Laboratory data

compound, source, volume of the unit cell [Å³]
"Mn4(BeSiO4)3S (helvite, P-43n, 46 atoms per cell)", lab-measured, 569.7
"CoSi2 (CaF2 type (C1), Fm-3m, 12 atoms per cell, X-ray diffraction)", lab-measured, 154.6
"Rb2LiNdB2O6 (Pbcm, Z = 4, 296 K, diffraction)", lab-measured, 698.6
"Li2ZrF6 (P-31m, 9 atoms per cell, diffraction)", lab-measured, 99.77
"AlF3 (R-3c, hexagonal axes, 24 atoms per cell, powder X-ray diffraction)", lab-measured, 262
"Ni3P (I-4, Z = 8, powder X-ray diffraction)", lab-measured, 351.8
"InP (F-43m, Z = 4, 300 K)", lab-measured, 202.1
"CePt2 (MgCu2 type (C15), Fd-3m, 24 atoms per cell, X-ray diffraction)", lab-measured, 461.9
"C7H10O5 (P21, Z = 2, 293 K, diffraction)", lab-measured, 380.4
"RbIO4 (I41/a, 24 atoms per cell, diffraction)", lab-measured, 457.1
"BaH2C2O5 (C2/m, Z = 4, 293 K, diffraction)", lab-measured, 462.2
"CaO (B1, Fm-3m, Z = 4, 298 K, recovered after high-pressure laser heating, powder XRD)", lab-measured, 111.8
"Nb (body-centred cubic, Im-3m, 2 atoms per cell, 300 K, X-ray diffraction)", lab-measured, 35.94
"SmZn12 (I4/mmm, 26 atoms per cell)", lab-measured, 415.6
"KC2N3 (Pbcm, Z = 4, diffraction)", lab-measured, 390.3
"Ba3TaFe3Ge2O14 (langasite, P321, Z = 1, 300 K, x-ray powder diffraction)", lab-measured, 338.3
"RbCuCl3 (α, P63/mmc, 10 atoms per cell, 390 K, X-ray powder diffraction)", lab-measured, 259.6
"Be (β, bcc, Im-3m, 2 atoms per cell, above 1270 C)", lab-measured, 16.61
"Zn (hexagonal, P63/mmc, 2 atoms per cell)", lab-measured, 30.41
"RbNiF3 (6H, P63/mmc, 30 atoms per cell, powder, X-ray diffraction)", lab-measured, 423.1
"Mg2GeO4 (spinel, Fd-3m, 56 atoms per cell)", lab-measured, 557.4
"Co2PH2CO7 (P21/c, Z = 4, 293 K, diffraction)", lab-measured, 525.2
"C6H5O3N (P212121, 60 atoms per cell, diffraction)", lab-measured, 599.1
"YbI2 (CdI2 type (C6), P-3m1, 3 atoms per cell)", lab-measured, 121